Computed values

At the r2SCAN+rVV10 level, beta-MgCl₂ (remark: without LO-TO splitting) shows a highest-frequency Γ mode without LO–TO splitting of 351 cm^-1.

At the r2SCAN+U level, SrNiF6 (space group R-3m) (remark: has imaginary modes; without LO-TO splitting) shows a highest-frequency Γ mode without LO–TO splitting of 637 cm^-1.

According to PET-OMat-S (machine-learned potential), IrNi (space group Pm-3m) (remark: without LO-TO splitting) has a highest-frequency Γ mode without LO–TO splitting of 226 cm^-1.

At the MACE-MPA-0 (machine-learned potential) level, In₂SMoO₈ (space group Cmmm) (remark: without LO-TO splitting) shows a highest-frequency Γ mode without LO–TO splitting of 729 cm^-1.

At the PBEsol level, Mg2Zr2Zn (space group I4/mmm) (remark: without LO-TO splitting) shows a highest-frequency Γ mode without LO–TO splitting of 259 cm^-1.

According to MACE-MPA-0 (machine-learned potential), CuPtW (space group P4/nmm) ((110) biaxial strain, ε_∥ = +2%, ε_⊥ = 0) (remark: without LO-TO splitting) has a highest-frequency Γ mode without LO–TO splitting of 180 cm^-1.

At the r2SCAN level, CuBaP (space group P6̄m2) (remark: without LO-TO splitting) shows a highest-frequency Γ mode without LO–TO splitting of 232 cm^-1.

At the r2SCAN+rVV10 level, AlY₃Se₆ (space group Cmc2₁) (remark: without LO-TO splitting) shows a highest-frequency Γ mode without LO–TO splitting of 390 cm^-1.

At the PBEsol level, AlNbHf₂ (space group Cmcm) (remark: without LO-TO splitting) shows a highest-frequency Γ mode without LO–TO splitting of 304 cm^-1.

At the HSE12s level, Ti2NbBi (space group P4/mmm) (remark: without LO-TO splitting) shows a highest-frequency Γ mode without LO–TO splitting of 261 cm^-1.

At the PET-MAD-S 1.6 (machine-learned potential) level, AuRb₂Br₇ (space group I4/mmm) (remark: without LO-TO splitting) shows a highest-frequency Γ mode without LO–TO splitting of 248 cm^-1.

At the PBEsol level, Ni₃Nb (space group Pmmn) (biaxial ε_∥ = +0.8%, (010) plane) (remark: without LO-TO splitting) shows a highest-frequency Γ mode without LO–TO splitting of 267 cm^-1.

According to PBEsol, Au₂MgGeO₄ (space group I4̄) (remark: without LO-TO splitting) has a highest-frequency Γ mode without LO–TO splitting of 729 cm^-1.

At the PBEsol level, SnNiAg₂ (space group P4/mmm) (remark: without LO-TO splitting) shows a highest-frequency Γ mode without LO–TO splitting of 190 cm^-1.

At the PET-OMAD-S (machine-learned potential) level, Zn₅Au₂Y (space group Immm) (remark: without LO-TO splitting) shows a highest-frequency Γ mode without LO–TO splitting of 216 cm^-1.

At the vdW-DF-C09 level, LiZrRhGe (space group F-43m) (remark: without LO-TO splitting) shows a highest-frequency Γ mode without LO–TO splitting of 424 cm^-1.

According to r2SCAN, RuSrO₃ (space group P2₁/m) (remark: without LO-TO splitting) has a highest-frequency Γ mode without LO–TO splitting of 781 cm^-1.

According to HSE06+D3(BJ), S (space group I4/mmm) (remark: without LO-TO splitting) has a highest-frequency Γ mode without LO–TO splitting of 778 cm^-1. Experiment gives S (orthorhombic S8, Fddd) a highest zone-centre phonon of 470 cm⁻¹ (powder, Raman).

According to r2SCAN+rVV10, K₃BP₂ (space group C2/c) (remark: without LO-TO splitting) has a highest-frequency Γ mode without LO–TO splitting of 1140 cm^-1.

According to rev-vdW-DF2, ZrS₃ (space group P2₁/m) (+0.75% axial strain in the [100] direction) (remark: without LO-TO splitting) has a highest-frequency Γ mode without LO–TO splitting of 504 cm^-1. As measured, unstrained ZrS3 (P21/m) has a highest zone-centre phonon of 530 cm⁻¹ (298 K, Ag mode, Raman).

At the PBEsol level, AlNiIrFe (space group Pmmm) (remark: without LO-TO splitting) shows a highest-frequency Γ mode without LO–TO splitting of 350 cm^-1.

According to LDA, Nb₃TiC₄ (space group Pm3̄m) (at the lattice parameters of Nb₃CrC₄) (remark: without LO-TO splitting) has a highest-frequency Γ mode without LO–TO splitting of 646 cm^-1.

At the PBEsol level, NbHfCo₄Si₄ (space group Cmmm) (+2.4% axial strain in the [100] direction) (remark: without LO-TO splitting) shows a highest-frequency Γ mode without LO–TO splitting of 544 cm^-1.

According to PBEsol, BeHg₆S₂Se₅ (space group R3m) (remark: without LO-TO splitting) has a highest-frequency Γ mode without LO–TO splitting of 516 cm^-1.